SiH3I (P21/c)
functional: r2SCAN+rVV10
calculated minimum direct energy gap: 4.63 eV
calculated fundamental gap including spin–orbit effects: 4.22 eV

Pb4SnS5 (R-3m)
functional: HSE06
calculated minimum direct energy gap: 0.59 eV

tetragonal K₂CuIBr₆ (No. 139)
functional: r2SCAN+rVV10
calculated minimum direct energy gap: 0.35 eV
calculated fundamental gap including spin–orbit effects: 0.15 eV

cubic Sr₂FePaO₆ (No. 225)
functional: HSE06
calculated minimum direct energy gap: 3.67 eV
calculated fundamental gap including spin–orbit effects: 3.41 eV

hexagonal Th₂N₂Se (No. 194)
functional: r²SCAN
calculated minimum direct energy gap: 1.87 eV
calculated fundamental gap including spin–orbit effects: 1.54 eV

cubic double perovskite Ba₂MgWO₆
functional: HSE06
calculated minimum direct energy gap: 4.40 eV
calculated fundamental gap including spin–orbit effects: 4.33 eV

Cu2O(SeO3) (P213)
functional: r2SCAN+U
calculated minimum direct energy gap: 2.11 eV
experimental value: optical gap 2.5 eV (roughly, the onset of charge-transfer excitations, at 15 K, by spectroscopic ellipsometry, on a single crystal)

tetragonal SrBeSbF (No. 129)
functional: HSE06
calculated minimum direct energy gap: 1.17 eV

Cu2O3 (Fdd2)
functional: HSE06
calculated minimum direct energy gap: 1.56 eV
calculated fundamental gap including spin–orbit effects: 1.53 eV

monoclinic InSb₂S₄Cl (No. 12), at the r2SCAN+rVV10 geometry
functional: G0W0@r2SCAN, plus r2SCAN's shift by spin-orbit coupling
calculated minimum direct energy gap: 2.35 eV
experimental value: band gap 1.8 eV (UV-vis diffuse reflectance)

cubic ZnV₄Se₈ (No. 216)
functional: HSE06
calculated minimum direct energy gap: 1.19 eV

triclinic C₁₂H₁₀Cl₂N₂O₄Pd (No. 2)
functional: HSE06
calculated minimum direct energy gap: 2.83 eV
calculated fundamental gap including spin–orbit effects: 2.71 eV

monoclinic Tl₂U₃SbO₁₂ (No. 12)
functional: r2SCAN+U
calculated minimum direct energy gap: 1.49 eV
calculated fundamental gap including spin–orbit effects: 1.16 eV

triclinic Ni₂CoV₃(PO₄)₆ (No. 1)
functional: HSE06
calculated minimum direct energy gap: 1.40 eV

orthorhombic NiCo₂O₆ (No. 64)
functional: HSE06
calculated minimum direct energy gap: 2.37 eV

monoclinic K₃Y₂CrSe₆ (No. 12)
functional: r2SCAN+rVV10
calculated minimum direct energy gap: 1.68 eV